r2SCAN gives CaCrOsP<sub>2</sub> in I-4m2 a cell volume per atom of 16.1 Å3/atom. r2SCAN predicts that Mn<sub>6</sub>ZnGeN<sub>2</sub> in P4/mmm (no spin) has a cell volume per atom of 10.3 Å3/atom. r2SCAN predicts that Nb3C in C2/m has a cell volume per atom of 15.1 Å3/atom. HSE06 gives TaW<sub>2</sub>Ru in Pm a cell volume per atom of 15.7 Å3/atom. MACE-MPA-0 (machine-learned potential) gives Fe<sub>2</sub>PdNi<sub>5</sub> in Pbam a cell volume per atom of 11.8 Å3/atom. r²SCAN+U+rVV10 predicts that MgCr<sub>2</sub>F<sub>12</sub> in P-1 has a cell volume per atom of 11.8 Å3/atom. r²SCAN+rVV10 predicts that Pd4Au6Po4Te7 in C2/m (no spin) has a cell volume per atom of 24.1 Å3/atom. In experiments on SrZrO3 (Pnma), the volume is 13.79 Å³/atom (diffraction). r²SCAN+rVV10 gives orthorhombic perovskite SrZrO<sub>3</sub> in Pnma a cell volume per atom of 13.8 Å3/atom. r²SCAN+rVV10 predicts that NaHf4N5 in R-3m has a cell volume per atom of 12.1 Å3/atom. r2SCAN predicts that Y<sub>8</sub>CuIn<sub>3</sub> in P6<sub>3</sub>mc has a cell volume per atom of 27.7 Å3/atom. r2SCAN gives CoPtV<sub>2</sub>Si<sub>4</sub> in Pm (remark: doubtful: it relaxed to a cell whose proportions differ from the given one's by over 8%) a cell volume per atom of 13.5 Å3/atom. r2SCAN predicts that ScHfNiCu in F-43m has a cell volume per atom of 16.2 Å3/atom. r2SCAN gives In<sub>5</sub>N<sub>3</sub>P<sub>2</sub> in R3m a cell volume per atom of 19.3 Å3/atom. Experimentally, CaNiGa2 (Cmcm) has a volume of 18.29 Å³/atom (293 K, diffraction). r2SCAN predicts that CaNiGa<sub>2</sub> in Cmcm has a cell volume per atom of 18.0 Å3/atom. r2SCAN predicts that Ta<sub>2</sub>P in P-62m has a cell volume per atom of 15.5 Å3/atom. r2SCAN predicts that Pd<sub>3</sub>Pt in P-6m2 has a cell volume per atom of 15.1 Å3/atom. PET-MAD-S 1.6 (machine-learned potential) gives Mg<sub>4</sub>GeS<sub>5</sub> in I4 a cell volume per atom of 18.4 Å3/atom. r2SCAN gives ScRuCuIn in Pmmm a cell volume per atom of 16.3 Å3/atom. r²SCAN+D3(BJ) gives GeSiC2 in R3m a cell volume per atom of 11.6 Å3/atom. PBEsol+D3 predicts that ordered ZnSe<sub>0.75</sub>Te<sub>0.25</sub> in Cm has a cell volume per atom of 23.7 Å3/atom. r²SCAN+D4 gives Na<sub>3</sub>TeO<sub>3</sub>F<sub>3</sub> in R3 a cell volume per atom of 13.2 Å3/atom. r2SCAN gives Fe<sub>8</sub>Sn in I4/mmm a cell volume per atom of 12.9 Å3/atom. r2SCAN predicts that Hf<sub>4</sub>Au<sub>4</sub>InGa<sub>3</sub> in P-43m has a cell volume per atom of 20.6 Å3/atom. r²SCAN+U predicts that Ba<sub>3</sub>Fe<sub>2</sub>AlO<sub>9</sub> in P-3m1 has a cell volume per atom of 12.3 Å3/atom. r2SCAN gives CuC<sub>2</sub>N<sub>3</sub> in Pnma (-2% biaxial strain in the (001) plane) a cell volume per atom of 13.3 Å3/atom. r2SCAN gives YbPuRu2 in R-3m a cell volume per atom of 19.4 Å3/atom. r2SCAN predicts that Au<sub>2</sub>Ga<sub>2</sub>C<sub>3</sub> in R3m has a cell volume per atom of 14.2 Å3/atom. r2SCAN predicts that CaCuZn in Imm2 has a cell volume per atom of 19.4 Å3/atom. r2SCAN gives Zr<sub>3</sub>Ir<sub>2</sub>AuAl<sub>3</sub> in P-62m a cell volume per atom of 17.7 Å3/atom. r2SCAN predicts that Ba<sub>2</sub>AuInO<sub>4</sub> in P4/mmm has a cell volume per atom of 18.6 Å3/atom. r2SCAN predicts that a randomly mixed alloy of IrSbS<sub>0.5</sub>Te<sub>0.5</sub> in P2<sub>1</sub>3 has a cell volume per atom of 20.6 Å3/atom. rVV10 predicts that VZr<sub>2</sub>Se<sub>3</sub>S<sub>3</sub> in P1 has a cell volume per atom of 22.9 Å3/atom.